1. C₁₂H₁₂N₂Te₂ (space group #2), -1.2% uniaxial strain along [001]: r2SCAN+D3(BJ) volume 11.2 A^3/atom [experiment: unstrained C12H12N2Te2 (P-1): volume = 11.63 Å³/atom (93 K, diffraction)]
2. C₁₅H₁₂N₆OPbS₂ (space group #2): r2SCAN+rVV10 shear modulus μ 4.9 GPa, modulus of elasticity 13.2 GPa, Poisson's ratio σ 0.35, density ρ 2.20 g/cm³, modulus of hydrostatic compression 12.3 GPa, elastic anisotropy index Aᵁ 14
3. Re₃As₇ (space group #229): r²SCAN intrinsic resistivity at 300 K 440.0 micro-ohm cm
4. Mg₂ScWO₆ (space group #1): r2SCAN+U elastic tensor component C11 304 GPa, elastic tensor component C12 135 GPa, elastic tensor component C13 108 GPa, elastic tensor component C22 286 GPa, elastic tensor component C23 114 GPa, elastic tensor component C33 267 GPa
5. Sr3Th2PaP6 (space group C2/m): r2SCAN+rVV10 Pa–P nearest-neighbor distance 2.81 Å, Th–P nearest-neighbor distance 2.91 Å, Sr–P nearest-neighbor distance 3.07 Å
6. glassy Si₀.₉₂Sc₀.₀₈OxNy (N/(N+O) = 0.36): r²SCAN (remark: a learned potential made the glass) calculated band gap including tail states 3.505 eV
7. ordered BaSe₀.₅Te₀.₅(110) surface (space group #123), 6.8 Å film: TASK calculated min. direct gap 3.447 eV
8. Sc₂AlN₃ (space group #10): PET-OMAD-S (machine-learned potential) ΔE_f -1.75 eV per atom
9. NiCu (space group #141): r²SCAN T_Curie 167 K, mean-field transition temperature T_MF 258 K, θ_CW 258 K, energy width of the spin-wave spectrum 573 meV
10. Ta₆W₅Nb (space group #71), -0.5% biaxial strain in the (001) plane: GGA-PBEsol volume 16.6 A^3/atom
11. β-beryllia, at 300 K: r²SCAN third-order anharmonic force in classically sampled thermal configurations as a percent of the harmonic force 13, four-phonon percentage of the total scattering rate of heat-carrying phonons 4, percent of lattice heat conduction due to interband phonon tunneling 0.00
12. tetragonal BaAl₂Te₄(100) grown on hexagonal CaAgP(10-10): r2SCAN+rVV10 ideal work of separation 1.01 J/m2, shortest nearest-neighbour distance across the interface 2.33 Å, dipole-induced potential shift at the interface 0.58 eV
13. 4H-SiC (space group P63mc), N on C's site, site 2b at 1/3 2/3 0.44, in the growth that favours it most: r2SCAN with HSE06 band edges (remark: further charges may be stable) defect formation energy with E_F halfway between the VBM and CBM 0.27 eV
14. Ba₅(BO₃)₃Cl (space group #20): DD-RSH-CAM with spin-orbit coupling calculated bandgap energy 7.34 eV
15. zinc aluminum selenide (ZnAl₂Se₄) (space group #141), P_Se center, 1 in 32: GGA-PBEsol substitution energy E_sub 2.00 eV
16. Li₃Nb₂VO₆ (space group #12): r2SCAN+U shifted to the HSE06 gap calculated onset–gap separation (E_onset − E_gap) 0.11 eV, photon energy at which the direct absorption coefficient reaches 10 μm⁻¹ 1.90 eV, ideal solar cell efficiency for a 0.5 μm thick absorber with direct absorption only 28.4 %
17. GeF4 (space group I-43m), at 3 GPa: r2SCAN+D3(BJ) softest optical mode frequency at q = 0 (negative if unstable) 167.0 cm⁻¹
18. tetragonal KrF₂(112) grown on rhombohedral KNdS₂(10-14), lattice match 2: r2SCAN+rVV10 ideal work of separation 3.72 J/m2, shortest nearest-neighbour distance across the interface 1.66 Å, dipole-induced potential shift at the interface 3.86 eV
19. CrRuRh₂ (space group #139): r²SCAN ε_2^inter(3 eV) 25, ε_2^inter(5 eV) 5.9
20. TaW₂Mo, (010) film, about 11 Å thick (on the ordered crystal's own axes), with Ti for the outermost Mo: GGA-PBEsol calculated bandgap energy 0.00 eV
21. Ti₄Cu₉Zn₃ (space group #221): r²SCAN shear modulus μ 56 GPa, modulus of elasticity 149 GPa
22. Mo₁₅Sn₂Se₁₉ (space group #167), -2% biaxial strain in the (0001) plane: GGA-PBEsol total energy per atom referenced to zero strain 3.703 meV atom⁻¹, mean biaxial stress (tension positive) -1.408 GPa
23. Rb₂AlBr₅ (space group #107): r2SCAN+rVV10 average electron effective mass 0.50 m₀
24. NaDyO₂ (space group #166): OFR2 (remark: doubtful: the average over energy may be far from the value at the Fermi level itself, and can even change the other way) near-Fermi-level density of states (DOS, window half-width ≈ 0.2 eV) 1.012 states/eV per atom